Laboratory data

[measured] HfRh (Pm-3m, 2 atoms per cell, experimental value quoted from Pearson's Handbook): conventional cell volume = 34 Å³